Computed values

At the r2SCAN level, Mo2IrB2 (Immm) shows a cell volume per atom of 11.3 Å^3/atom. When Mo2IrB2 (Pnnm) is measured, the volume is 11.20 Å³/atom (diffraction).
According to r2SCAN, Ag3AuBa2Ge4 (P-4m2, no. 115) has a cell volume per atom of 23.0 Å^3/atom.
At the vdW-DF3-opt1 level, Pt6Ta7 (R-3m, no. 166) shows a cell volume per atom of 16.6 Å^3/atom.
At the PET-OMat-S (machine-learned potential) level, CLiSc (F-43m, no. 216) (-1% [111] uniaxial strain) shows a cell volume per atom of 12.5 Å^3/atom.